platinum (Pt), element: Pt by PBEsol, harmonic -> PBEsol vibrational entropy S_vib at 298 K 40.2 J/(mol K), Pt-projected mean phonon frequency from PBEsol 122 cm^-1, mean force constant of Pt (PBEsol) 191 N/m, DFT-PBEsol per-axis ⟨u²⟩^(1/2) of Pt at T = 0 K 0.02887 Å, DFT-PBEsol per-axis ⟨u²⟩^(1/2) of Pt at T = 298 K 0.069 Å [lab value: standard entropy = 41.6 J/(mol K) (298.15 K, evaluated compilation)]